First-principles data

HSE06 hybrid DFT predicts that KFeO6Br in P312, #149 (under an applied pressure of 5 GPa) has a net magnetization of 0.2 Bohr magnetons per atom. r2SCAN meta-GGA gives Ti4O in Cmce a net magnetization of 0.0 Bohr magnetons per atom. r2SCAN meta-GGA predicts that Ti2TaNb2O7(PO4)3 in P2/c has a net magnetization of 0.0 Bohr magnetons per atom. DFT (PBEsol) predicts that the Fe-Co-Ni compound Fe2Co5Ni5 in C2/m, #12 has a net magnetization of 1.4 Bohr magnetons per atom. r²SCAN+rVV10 gives GdTiO3 (gadolinium titanium oxide) in Pnma, #62 a net magnetization of 1.2 Bohr magnetons per atom. When it is measured, the saturation moment per atom is 1.216 μB (single crystal, 5 K, vibrating-sample magnetometry at 9 T). DFT (PBEsol) gives Hf6MnAsP in P-6, #174 (FM state) (remark: doubtful) a net magnetization of 0.1 Bohr magnetons per atom. r2SCAN meta-GGA predicts that Cs2AgNbTe4 (cesium silver niobium telluride) in Fddd, #70 has a net magnetization of 0.0 Bohr magnetons per atom. r²SCAN+U predicts that FeV(PO4)2F2 in P-1, #2 has a net magnetization of 0.0 Bohr magnetons per atom.